DFT results

According to BLYP, MgS (F-43m) has a volume of 24 Å³ per atom. Experiment gives MgS (Fm-3m) a volume of 17.61 Å³/atom (diffraction). At the r²SCAN level, RuLa2KO6 (No. 14) shows a net magnetic moment of 0.0 μB per atom. According to PET-OMAD-S (machine-learned potential), HgPb3S4 (No. 1) has a volume of 25 Å³ per atom. At the r²SCAN+rVV10 level, Nb2Se9(010) with a PtCoO2(01-12) overlayer (remark: this method failed a lab check: work of separation) shows a work of separation of 1.11 J/m². At the r²SCAN+rVV10 level, tin monosulfide (100) with a CaMg2As2(10-11) overlayer shows a work of separation of 0.511 J/m², a shortest distance across of 2.53 Å and an interface dipole of -0.385 eV. According to GGA-PBEsol, chalcopyrite CdGeAs2 (I-42d) has a lattice constant a of 5.950 Å and a lattice constant c of 11.293 Å. Experimentally, it has a = 5.943, c = 11.216 Å (298 K, X-ray diffraction). According to r²SCAN, TiPtBa2O6 (No. 225) has a shear modulus of 98.9 GPa, a Young's modulus of 251 GPa, a Poisson ratio of 0.27, a density of 7.91 g/cm³, a hydrostatic bulk modulus of 180 GPa and a universal anisotropy index of 0.00. At the r²SCAN with HSE06 band edges level, the point defect F_Se in Al2Cu2Se3S (No. 5) (Wyckoff site 2a, (x, y, z) = (0, 0.73, 0), atomic chemical potentials minimizing the defect formation energy) shows a formation energy with Fermi level in mid gap of 2.13 eV. According to r²SCAN, NiZr2GeSi (No. 12) has a plasma frequency of 2.81 eV, a rms Fermi velocity of 2.63 ×10⁵ m/s, a resistivity times mean free path of 19.6 ×10⁻¹⁶ Ω m², a lowest plasma frequency of 2.57 eV, a highest plasma frequency of 3.09 eV and a resistivity times mean free path along best axis of 17.4 ×10⁻¹⁶ Ω m². At the r²SCAN level, Cr2BaP2 (No. 139) shows a net magnetic moment of 0.0 μB per atom. At the HSE level, C on O's site next to S on O's site in α-quartz SiO2 (P3221) (remark: C_O–S_O(-2) has rearranged away from the named sites) shows a binding energy (positive if they attract) (Fermi level at the conduction band's bottom) of 1.49 eV. According to r²SCAN+rVV10, Fm-3m NaI(100) on F-43m SiC(110) has a work of separation of 0.660 J/m², a shortest distance across of 2.53 Å and an interface dipole of -1.50 eV.